DFT results

When interstitial Se (Se_{i}) in orthorhombic Ta2Pd3Se8 [No. 55] (Δμ at the growth limit of lowest defect ΔHf) is calculated with r2SCAN with HSE06 band edges, the ΔHf (EF = E_VBM + Eg/2) is 1.15 eV. When a Ga-for-Pt substitution (Ga_{Pt}) (site 3 of 4) in monoclinic TiPt4Pd3Si8 [No. 6] (site fraction 1/8) is calculated with TM (remark: doubtful: it includes the strain energy of another functional's geometry), the energy of substitution is 1.97 eV. We ran r²SCAN on cubic La21Mn8Sn7C12 [No. 225] and found that its density of states at the Fermi level with spin-orbit coupling is 0.70 per eV per atom. We ran r²SCAN on calcium ferrite-type strontium indium oxide (+1.2% uniaxial strain parallel to [001]) and found that its static relative permittivity is 13.3. Experiment gives unstrained SrIn2O4 (Pnma) a static permittivity of 12.3 (polycrystal, 96.5% dense, microwave dielectric measurement). When cubic CsYRuH6 [No. 216] is calculated with N12, the formation energy is -0.02 eV per atom. We ran r²SCAN on CaLaIr [Pnma] and found that its ε2 at 0.5 eV excluding the intraband (Drude) term is 49, its ε2 at 0.75 eV excluding the intraband (Drude) term is 38, its ε2 at 1 eV excluding the intraband (Drude) term is 28, its ε2 at 1.25 eV excluding the intraband (Drude) term is 23, its ε2 at 1.5 eV excluding the intraband (Drude) term is 16 and its ε2 at 2 eV excluding the intraband (Drude) term is 11. When monoclinic ZrTiMoO6 [No. 7] is calculated with r2SCAN+U, the energy separation between the spin-up and spin-down valence band maxima is 1.16 eV and the absolute difference between majority- and minority-spin CBM energies is 0.72 eV. When monoclinic Ba2SrLaSe4 [No. 10] is calculated with r2SCAN+rVV10, the bare plasma frequency ωpl is 3.02 eV, the square root of the mean-square Fermi velocity is 6.39 ×10⁵ m/s, the resistivity–mean free path product (ρλ) is 34.7 ×10⁻¹⁶ Ω m², the plasma frequency along the direction where it is lowest is 2.81 eV, the max. plasma freq. is 3.12 eV and the ρλ product along the best axis is 32.3 ×10⁻¹⁶ Ω m².